DFT results

BaF6SnZn (No. 143) by r2SCAN (remark: signs depend on the cell's orientation) -> purely electronic Pockels coefficient r51 -0.10 pm/V, purely electronic Pockels coefficient r41 0.00 pm/V, purely electronic Pockels coefficient r11 0.06 pm/V, purely electronic Pockels coefficient r13 -0.09 pm/V, purely electronic Pockels coefficient r22 -0.05 pm/V, purely electronic Pockels coefficient r33 0.43 pm/V
Ti4ZnIn3 (P4/mmm) by r2SCAN -> 11 component of the elastic stiffness tensor in Voigt notation 193 GPa, 12 component of the elastic stiffness tensor in Voigt notation 52.0 GPa, 13 component of the elastic stiffness tensor in Voigt notation 67.5 GPa, 33 component of the elastic stiffness tensor in Voigt notation 168 GPa, 44 component of the elastic stiffness tensor in Voigt notation 86.4 GPa, 66 component of the elastic stiffness tensor in Voigt notation 45.1 GPa
GeHf (No. 63) by r2SCAN -> imaginary part of the interband dielectric function at 0.5 eV 58, imaginary part of the interband dielectric function at 0.75 eV 41, imaginary part of the interband dielectric function at 1 eV 35, imaginary part of the interband dielectric function at 1.25 eV 29, imaginary part of the interband dielectric function at 1.5 eV 24, imaginary part of the interband dielectric function at 2 eV 20
marcasite-type RuSb2 by HSEsol -> lattice parameter a 5.903 Å, unit-cell parameter b 6.629 Å, c 3.151 Å [measured: a = 5.951, b = 6.674, c = 3.179 Å (diffraction, on the paper's own axes)]